First-principles data

formula; symmetry; case; functional; bulk modulus [GPa]; lab value
YOsIrB2; Fdd2; -; r²SCAN; 209; -
CaRh2P2; I4/mmm; -; PET-OMAD-S (machine-learned potential); 140; -
AgPb; P4/nmm; 2/2 superlattice; GGA-PBEsol; 59; -
TaNb2; I4/mmm; on the lattice of TaMo2; MACE-MPA-0 (machine-learned potential); 327; -
MgAgBi; F-43m; -; GGA-PBEsol; 60; -
AlMoC2; P-6m2; -; PET-OMat-S (machine-learned potential); 208; -
WRu2Al; Fm-3m; -; GGA-PBEsol; 280; -
zinc-blende ZnSe; F-43m; -; GGA-PBE; 57; bulk modulus 64.7 GPa (zincblende, low-temperature limit)
NbWMo2; Cmmm; -; GGA-PBEsol; 264; -
ScNi4Au; F-43m; -; r²SCAN; 178; -
Pb3SnSTe3; P4/mmm; -; SevenNet-l3i5 (machine-learned potential); 39; -
TiMoN2; Imm2; -2.4% biaxial strain in the (001) plane; GGA-PBEsol; 399; -
TiNbH4; P4/mmm; -; GGA-PBE; 159; -
ReCoIr6; P4/nmm; -; r²SCAN; 348; -
fluorite-type lanthanum dihydride; -; -; GGA-PBE; 68; bulk modulus 66.7 GPa (at room temperature, by high-pressure x-ray diffraction)
Ti2NbCN2; I4mm; -; GGA-PBEsol; 297; -